At the r²SCAN level, TiNbB2 [Amm2, #38] shows a single-crystal elastic constant C11 of 519 GPa, a single-crystal elastic constant C12 of 134 GPa, a single-crystal elastic constant C13 of 123 GPa, a single-crystal elastic constant C22 of 463 GPa, a single-crystal elastic constant C23 of 123 GPa and a single-crystal elastic constant C33 of 456 GPa.

At the r²SCAN level, Ta4Cu3(10-12) [P6/mmm, #191] shows a surface energy σ of 2.46 J/m^2.

At the r²SCAN+U level, Ca2Mn2O5 [Cm, #8] shows a density of states at the Fermi level of 0.066 per eV per atom.

At the r²SCAN level, KB4O6F [Cc, #9] shows an E(VB) − E(VB−1) of 0.00 eV.

According to r²SCAN, LaIn2Ge [P4mm, #99] has an In quadrupolar coupling constant CQ (absolute value) of 108 MHz, a maximum indium nuclear quadrupole resonance (NQR) frequency of 16.6 MHz, an electric field gradient (EFG) Vzz at germanium nuclei of 6.94 ×10²¹ V/m², an EFG asymmetry parameter η at the Ge site of 0.00, a Ge quadrupolar coupling constant CQ (absolute value) of 32.9 MHz and a maximum germanium nuclear quadrupole resonance (NQR) frequency of 5.48 MHz.

According to r²SCAN, PdPtF6 [R-3] has a maximum phonon wavenumber of 612 1/cm, a highest Γ-point LO phonon wavenumber of 610 1/cm, a DOS-weighted average phonon frequency ωav of 293 1/cm, a Debye temperature from the mean phonon frequency of 562 K, a largest phonon band gap of 185 1/cm and an energy of zero-point lattice vibrations of 54.5 meV per atom.

According to r²SCAN, ordered VW0.8Mo0.2 [P4/mmm, #123] has a reflectance at 450 nm of 56 %, a reflectance at 550 nm of 56 %, a reflectance at 633 nm of 57 % and a reflectance at 650 nm of 57 %.

At the r²SCAN level, recoil-free γ-ray resonance absorption by europium-151 in EuAg3P2S8 [C2/c, #15] shows a Eu isomer shift relative to EuF3 of -6.2 mm/s.

According to r²SCAN+rVV10, AgIn2AsS2 [I-4m2, #119] has a percent expansion of the a axis for 1% volume expansion of 0.30 and a percent change in lattice parameter c per 1% change in volume of 0.40.

In the lab, NiGe (Pnma) shows a volume of 13.40 Å³/atom (diffraction). At the MACE-MPA-0 (machine-learned potential) level, orthorhombic nickel monogermanide shows a volume per atom of 13.7 Å³ per atom.

According to r²SCAN with HSE06 band edges, V on In's site in Bi3InMo2O12 [C2/c] (in the growth that favours it most) has an E_f(q = +2, EF = E_VBM) of -3.91 eV, an E_f(q = +1, EF = E_VBM) of -1.83 eV and an E_f(q = 0, EF = E_VBM) of 0.51 eV.

At the r²SCAN level, rubidium iodate [Pmn2_1, #31] shows a minimum iodine–oxygen bond distance d_min of 1.82 angstrom and a minimum rubidium–oxygen bond distance d_min of 3.10 angstrom.

At the r²SCAN level, TaRhGe [P-6m2, #187] shows an electric field gradient (EFG) Vzz at germanium nuclei of 9.32 ×10²¹ V/m², an EFG asymmetry parameter η at the Ge site of 0.00, a Ge quadrupolar coupling constant CQ (absolute value) of 44.2 MHz and a maximum germanium nuclear quadrupole resonance (NQR) frequency of 7.36 MHz.

According to r²SCAN+rVV10, ZnBeO2 [I-42d] has a rigidity modulus of 88 GPa and an elastic modulus of 228 GPa.

According to r²SCAN, Ca2Pt2P [C2/c] has an imaginary dielectric function ε2 (interband only) at 3 eV of 11 and an imaginary dielectric function ε2 (interband only) at 5 eV of 8.6.

At the r²SCAN+U level, SrZnCoF6 [P-31c, #163] shows a rigidity modulus of 26.1 GPa, an elastic modulus of 70.1 GPa, a Poisson ratio of 0.34, a ρ_calc of 4.22 g/cm^3, a bulk modulus (K) of 73.9 GPa and a universal anisotropy factor AU of 1.3.

At the r²SCAN level, CdAl4P4Se [R3m] shows a wavenumber of the lowest-lying optical phonon at the Brillouin zone centre (negative if imaginary) of 41.92 1/cm, a mean high-frequency relative permittivity of 7.206, a direction-averaged n(0) of 2.684 and a signed birefringence (nε − nω) of 0.070.

At the SevenNet-l3i5 (machine-learned potential) level, ordered Zn0.4Hg0.6Te [I-4m2, #119] shows a bulk modulus of 37 GPa.

At the RPBE level, Y2AuZn16(0001) [R3m, #160] shows a DFT (RPBE) adsorption energy for O* of -0.97 eV, a DFT (RPBE) adsorption energy for C* of 2.29 eV and a difference in energy of adsorption (C minus O) at the GGA-RPBE level of 3.26 eV.

At the LAK level, neutral Na(i) in K2NaInAs2 [C2/c, #15] (24-atom simulation cell) shows a calculated maximum gap around the Fermi energy of 1.172 eV and a calculated gap between the highest occupied and lowest unoccupied levels of 0.000 eV.

According to r²SCAN, La3YO6 [Ia-3, #206] (T = 600 K) has a median mean free path of heat-carrying phonons of 39 nm, a median group speed of heat-conducting phonon modes of 2.6 km s⁻¹ and a median phonon scattering time for heat-carrying modes of 11 ps.

At the r²SCAN level, the interface between Mo3Si and H-terminated diamond (001) shows an interfacial energy of 2.51 J/m^2.

According to r²SCAN, LaTiGe [I4/mmm, #139] has an average QTAIM atomic volume of La of 26.1 Å³, an average QTAIM atomic volume of Ti of 15.7 Å³ and an average QTAIM atomic volume of Ge of 30.1 Å³.

At the MACE-MPA-0 (machine-learned potential) level, NbPt3Al2 [P4/mmm] shows a volume per atom of 15.0 Å³ per atom.

According to HSE, Ag3Zr2F14 [P-1, #2] has a calculated min. direct gap of 2.92 eV.

At the HSE level, TiTeS [P3m1, #156] shows a calculated electronic band gap Eg with SOC included of 0.00 eV.

According to r²SCAN, Zr4IrBi2 [I4/mcm, #140] has an imaginary dielectric function ε2 (interband only) at 0.5 eV of 36, an imaginary dielectric function ε2 (interband only) at 0.75 eV of 36, an imaginary dielectric function ε2 (interband only) at 1 eV of 26, an imaginary dielectric function ε2 (interband only) at 1.25 eV of 26, an imaginary dielectric function ε2 (interband only) at 1.5 eV of 24 and an imaginary dielectric function ε2 (interband only) at 2 eV of 20.

According to r²SCAN+rVV10, CaEu2AsBr3 [P4/mmm, #123] has a per-atom electron population of the occupied Eu(5d) states of 1.3, an occupied Eu 5d band centre relative to EF of -4.25 eV, a per-atom electron population of the occupied Eu(4f) states of 6.9, an occupied Eu 4f band centre relative to EF of -0.34 eV, a per-atom electron population of the occupied As(4s) states of 1.5 and an occupied As 4s band centre relative to EF of -10.44 eV.

According to r²SCAN, CaGa4Al [P6/mmm, #191] has an imaginary dielectric function ε2 (interband only) at 3 eV of 11 and an imaginary dielectric function ε2 (interband only) at 5 eV of 5.0.

According to r²SCAN+U, α-nickel(II) molybdate has a bulk modulus of 138 GPa.

According to r²SCAN, Sr5Si3(112) [I4/mcm, #140] (outermost layer 2 Sr, subsurface Sr) has an E_vac − EF of 2.33 eV.

At the r²SCAN level, VFe4Ge [C2/m, #12] shows a V 3d partial density of states at the Fermi level per eV per V atom of 0.75, a Fe 3d partial density of states at the Fermi level per eV per Fe atom of 0.58, a Ge 4s partial density of states at the Fermi level per eV per Ge atom of 0.050 and a Ge 4p partial density of states at the Fermi level per eV per Ge atom of 0.13.